Calculated properties

According to r2SCAN meta-GGA, Pd2InGa [P63/mmc] has a permittivity at 633 nm (ε1) of -1.6 and a permittivity at 633 nm (ε2) of 16.

According to PET-OMat-S (machine-learned potential), SrPt2B2C [I4/mmm] (remark: without LO-TO splitting) has a top optical phonon of 1286 cm-1.

According to r2SCAN meta-GGA, C1b MnPtSb has a density of 10.28 g/cm³, an energy above competing phases of -41 meV/atom, a cohesive energy of 4.41 eV/atom and a states at Fermi level of 0.30 per eV per atom. As measured, it has a density of 10.38 g/cm³ (C1b, slowly cooled from 850 C, ordered).

According to DFT (PBEsol), YZnSi [I41md] has a lowest optical phonon at the zone centre (negative if imaginary) of 99.49 cm⁻¹, a resistivity from phonons at 300 K (in the basal plane) of 26.64 μΩ cm, a resistivity from phonons at 300 K (along c) of 23.60 μΩ cm, an electron-phonon coupling constant λ of 0.378 and an electrons' mean free path at 300 K of 6.590 nm.

At the MS2 level, chiolite Na5Al3F14 shows a volume of 11.5 Å³/atom. As measured, it has a volume of 11.63 Å³/atom (diffraction).

At the DD-RSH-CAM level, a N atom occupying an O lattice site (N_O) in BiMgVO5 [P21/c] (crystallographic site 4e, x/a = 0.3, y/b = 0.57, z/c = 0.83) (remark: further charges may be stable) shows a transition level above valence band (+2/0) of 1.94 eV, a transition level below conduction band (+2/0) of 3.70 eV, a transition level above valence band (0/-1) of 2.58 eV and a transition level below conduction band (0/-1) of 3.06 eV.

According to r2SCAN+rVV10, a neutral vacant Mg site (Vac_Mg) in Mg4TeSe2S [P-4m2] (2g (0, 0.5, 0.15), magnesium-rich growth) has a defect formation energy of 4.15 eV.

According to r2SCAN meta-GGA, Sc2ZrTiIn2 [P-3m1] has a density of 5.796 g/cm³, a mean distance to the nearest neighbour of 2.958 Å, a mean distance from Zr to its 14 nearest neighbours of 3.252 Å and a mean distance from Ti to its 14 nearest neighbours of 3.214 Å.

At the r2SCAN meta-GGA level, BaZrGeO5 [C2/c] shows a mean electron mass of 0.62 m_e.

According to PET-OMat-S (machine-learned potential), SiGe2 [Pnnm] has a lowest optical phonon at the zone centre (negative if imaginary) of -44.69 cm⁻¹.

At the HSE06 + SOC level, holes in ZnCrO4 [Cmcm] shows a Seebeck coefficient at 600 K (doping 1e+18 per cm³) of 650 μV/K, a Seebeck coefficient at 600 K (doping 1e+19 per cm³) of 452 μV/K, a Seebeck coefficient at 600 K (doping 1e+20 per cm³) of 263 μV/K and a Seebeck coefficient at 600 K (doping 1e+21 per cm³) of 132 μV/K.

According to the study of a defect (r2SCAN, against HSE06's band edges), the Cl interstitial (Cl_i) in Lu2O2(O2) [C2/m] has a defect's formation energy in mid-gap, under the growth that favours it of 4.04 eV and an interstitial's formation energy in mid-gap, from its element of 2.84 eV.